DFT results

When Cs3BAs2 (C2/c) is calculated with r²SCAN+rVV10, the phonon entropy at 50 K is 78.0 J/(mol K), the phonon entropy at 100 K is 150.0 J/(mol K), the phonon entropy at 200 K is 235.8 J/(mol K), the phonon entropy at 298 K is 289.2 J/(mol K), the phonon entropy at 600 K is 388.2 J/(mol K) and the phonon entropy at 1000 K is 463.2 J/(mol K). We ran r²SCAN on ScZr6In (P4/mmm) and found that its convex hull distance ΔE_hull is 56 meV/atom, its E_coh is 5.18 eV atom⁻¹, its density of states at the Fermi level is 1.05 per eV per atom, its unrenormalized Sommerfeld coefficient γ0 is 19.84 mJ/(mol K²) and its mass density is 6.39 g/cm3. We ran r²SCAN on Y3Cu4Si2 (P-62m) and found that its convex hull distance ΔE_hull is 81 meV/atom, its E_coh is 4.63 eV atom⁻¹, its density of states at the Fermi level is 0.48 per eV per atom, its unrenormalized Sommerfeld coefficient γ0 is 10.17 mJ/(mol K²) and its mass density is 5.95 g/cm3. We ran r²SCAN on La2Pt3Ga (Fmmm) and found that its convex hull distance ΔE_hull is 41 meV/atom, its E_coh is 5.75 eV atom⁻¹, its density of states at the Fermi level is 0.55 per eV per atom, its unrenormalized Sommerfeld coefficient γ0 is 7.86 mJ/(mol K²), its mass density is 11.34 g/cm3 and its E_form (SOC) is -1.102 eV atom⁻¹. We ran r²SCAN on Ta3B2S (P63/mmc) and found that its convex hull distance ΔE_hull is 95 meV/atom, its E_coh is 7.38 eV atom⁻¹, its density of states at the Fermi level is 0.25 per eV per atom, its unrenormalized Sommerfeld coefficient γ0 is 3.48 mJ/(mol K²), its mass density is 12.36 g/cm3 and its E_form (SOC) is -0.841 eV atom⁻¹. We ran r²SCAN on the niobium selenide Nb3Se4 (P63/m) and found that its heat capacity at constant pressure (T = 300 K) is 166.6 J/(mol K), its specific heat capacity at 300 K is 0.280 J/(g K) and its electronic heat capacity is 2.1 J/(mol K). We ran r²SCAN on the copper gold silicide Cu2AuSi (Pmmm) and found that its convex hull distance ΔE_hull is 98 meV/atom, its E_coh is 3.93 eV atom⁻¹, its density of states at the Fermi level is 0.30 per eV per atom, its unrenormalized Sommerfeld coefficient γ0 is 2.88 mJ/(mol K²), its mass density is 10.85 g/cm3 and its E_form (SOC) is 0.031 eV atom⁻¹. We ran r²SCAN on the sodium lithium cerium sulfide Na4LiCe3S8 (R-3m) and found that its convex hull distance ΔE_hull is 20 meV/atom, its E_coh is 4.44 eV atom⁻¹, its density of states at the Fermi level is 0.86 per eV per atom, its unrenormalized Sommerfeld coefficient γ0 is 32.5 mJ/(mol K²) and its mass density is 3.47 g/cm3. When La4As3Se (Pmmm) is calculated with r²SCAN+rVV10, the convex hull distance ΔE_hull is 3 meV/atom, the E_coh is 5.59 eV atom⁻¹, the density of states at the Fermi level is 0.27 per eV per atom, the unrenormalized Sommerfeld coefficient γ0 is 5.04 mJ/(mol K²) and the mass density is 6.13 g/cm3. When Ti4C2AsSe (P-6m2) is calculated with PBEsol+DMFT, the γel is 8.944 mJ/(mol K²). We ran PBEsol+DMFT on the hafnium titanium nitride HfTi4N5 (I4/mmm) and found that its γel is 11.64 mJ/(mol K²). When the gold tin antimonide AuSn2Sb (R3m) is calculated with r²SCAN+rVV10, the convex hull distance ΔE_hull is 99 meV/atom, the E_coh is 3.37 eV atom⁻¹, the density of states at the Fermi level is 0.48 per eV per atom, the unrenormalized Sommerfeld coefficient γ0 is 4.52 mJ/(mol K²), the mass density is 8.91 g/cm3 and the E_form (SOC) is 0.012 eV atom⁻¹. When V2FeRuSb2 (Pm) is calculated with r²SCAN, the convex hull distance ΔE_hull is 57 meV/atom, the E_coh is 4.44 eV atom⁻¹, the density of states at the Fermi level is 0.07 per eV per atom, the unrenormalized Sommerfeld coefficient γ0 is 1.02 mJ/(mol K²), the mass density is 8.03 g/cm3 and the E_form (SOC) is -0.203 eV atom⁻¹. We ran r²SCAN on the tantalum nickel phosphide TaNiP2 (Pnma) and found that its convex hull distance ΔE_hull is 8 meV/atom, its E_coh is 5.59 eV atom⁻¹, its density of states at the Fermi level is 0.26 per eV per atom, its unrenormalized Sommerfeld coefficient γ0 is 2.48 mJ/(mol K²), its mass density is 9.18 g/cm3 and its E_form (SOC) is -0.745 eV atom⁻¹. When Cs4In3AlSi2P8 (P21212) is calculated with r²SCAN+rVV10, quasi-harmonic to first order, at constant pressure, with the electrons' part, if any, the Cp(300 K) from r2SCAN is 410 J/(mol K). When Ba3O2(O2) (C2/m) is calculated with PET-MAD, harmonic, on a structure that the potential relaxed and DFT didn't, the MLIP ratio of the top to the bottom of the first phonon gap (1 if gapless) is 2.42, the zero-point energy from a machine-learned potential is 38.7 meV/atom and the vibrational entropy at 298 K from a machine-learning potential is 233.8 J/(mol K). When Zr2Rh3Au intermetallic (P-3m1) is calculated with r²SCAN, the convex hull distance ΔE_hull is 0.0 meV/atom, the E_coh is 6.00 eV atom⁻¹, the density of states at the Fermi level is 0.32 per eV per atom, the unrenormalized Sommerfeld coefficient γ0 is 4.62 mJ/(mol K²), the mass density is 11.47 g/cm3 and the E_form (SOC) is -0.821 eV atom⁻¹. When NdCoGa intermetallic (Pnma) is calculated with r²SCAN, the convex hull distance ΔE_hull is 75 meV/atom, the density of states at the Fermi level is 0.53 per eV per atom, the unrenormalized Sommerfeld coefficient γ0 is 3.75 mJ/(mol K²), the mass density is 7.77 g/cm3 and the net magnetic moment excluding 4f moments is 0.00 μB per formula unit. We ran r²SCAN on YNb2Co9 intermetallic (R-3m) and found that its convex hull distance ΔE_hull is 44 meV/atom, its E_coh is 5.01 eV atom⁻¹, its density of states at the Fermi level is 1.14 per eV per atom, its unrenormalized Sommerfeld coefficient γ0 is 32.3 mJ/(mol K²) and its mass density is 8.41 g/cm3. We ran PET-MAD, harmonic, at constant volume, on a structure that the potential relaxed and DFT didn't on the yttrium copper oxide YCu3O3 (P2/c) and found that its harmonic heat capacity at 298 K by a learned potential is 142.8 J/(mol K). We ran PBEsol+DMFT on Ru2Co (P-6m2) and found that its γel is 16.800 mJ/(mol K²). We ran r²SCAN on bulk PtSb2 and found that its volume change on formation from the elements is -12.4 %, its ΔHf is -153.6 kJ/mol and its energy above competing phases is -72 kJ/mol. We ran r²SCAN on CaZnSiO4·H2O (Cc) and found that its isochoric molar heat capacity at 50 K is 20 J/(mol K), its isochoric molar heat capacity at 100 K is 62 J/(mol K), its isochoric molar heat capacity at 200 K is 119 J/(mol K), its isochoric molar heat capacity at 298 K is 154 J/(mol K), its isochoric molar heat capacity at 600 K is 201 J/(mol K) and its isochoric molar heat capacity at 1000 K is 223 J/(mol K). We ran r²SCAN on the manganese gallium germanide MnGaGe (P4/nmm) and found that its convex hull distance ΔE_hull is 41 meV/atom, its E_coh is 3.43 eV atom⁻¹, its density of states at the Fermi level is 0.43 per eV per atom, its unrenormalized Sommerfeld coefficient γ0 is 3.06 mJ/(mol K²) and its mass density is 6.75 g/cm3. We ran PBEsol+DMFT on the nickel palladium zinc arsenide Ni3PdZn4As4 (P-43m) and found that its γel is 10.32 mJ/(mol K²). We ran PBEsol+DMFT on A15 Mo3Ge (Pm-3n) and found that its γel is 5.216 mJ/(mol K²). We ran r²SCAN on the strontium iron copper arsenide SrFeCuAs2 (I-4m2) and found that its convex hull distance ΔE_hull is 0.0 meV/atom, its E_coh is 3.86 eV atom⁻¹, its density of states at the Fermi level is 0.10 per eV per atom, its unrenormalized Sommerfeld coefficient γ0 is 1.15 mJ/(mol K²) and its mass density is 5.96 g/cm3. When La2Ni2In intermetallic (Pbam) is calculated with r²SCAN, the convex hull distance ΔE_hull is 0.0 meV/atom, the E_coh is 4.36 eV atom⁻¹, the density of states at the Fermi level is 0.61 per eV per atom, the unrenormalized Sommerfeld coefficient γ0 is 7.20 mJ/(mol K²) and the mass density is 7.41 g/cm3. As measured, La2Ni2In (P4/mbm) has a Sommerfeld coefficient of 13 mJ/(mol K²) (from 1 to 4 K, from the heat capacity, on single crystals). When MgAl10O16 (R3m) is calculated with r²SCAN, the V(300 K) is 9.39 Å^3/atom, the mass density at 300 K is 3.60 g/cm3, the static-lattice bulk modulus is 208 GPa, the bulk modulus (0 K) is 201 GPa, the bulk modulus (300 K) is 200 GPa and the heat capacity at constant pressure (T = 300 K) is 437 J/(mol K). When Zn3Ga4 intermetallic (R-3) is calculated with r²SCAN, the convex hull distance ΔE_hull is 151 meV/atom, the E_coh is 2.10 eV atom⁻¹, the density of states at the Fermi level is 0.35 per eV per atom, the unrenormalized Sommerfeld coefficient γ0 is 5.81 mJ/(mol K²) and the mass density is 6.72 g/cm3. We ran r²SCAN+rVV10 on gallium zinc oxide glass (Zn/(Ga+Zn) = 0.37) (remark: a learned potential made the glass) and found that its vibrational entropy S_vib at 300 K is 2.50 k_B per atom and its zero-point energy is 67.0 meV/atom. We ran r²SCAN+rVV10, harmonic on rhombohedral Al4C3 and found that its edge wavenumber ratio ν_high/ν_low for the first gap in the r2SCAN lattice vibration spectrum (1 in the absence of a gap) is 1.1, its r2SCAN-calculated energy of zero-point motion is 88.9 meV/atom and its entropy of lattice vibrations at 298 K at the r2SCAN level is 86.1 J/(mol K). In the lab, it shows a standard entropy of 89 J/(mol K) (298 K).